1. BiInSeTe$_2$, sheet, two monolayers in the same orientation, tellurium above selenium: PET-OMAD-S+D3(BJ) (machine-learned potential) interlayer binding energy of the bilayer 0.710 J m⁻²
2. Pd in Fm-3m, #225, 6 GPa: PBEsol cell volume per atom 14 Å³/atom; vs experimental value: Pd (Fm-3m) at ambient pressure: volume 14.75 Å³/atom (diffraction)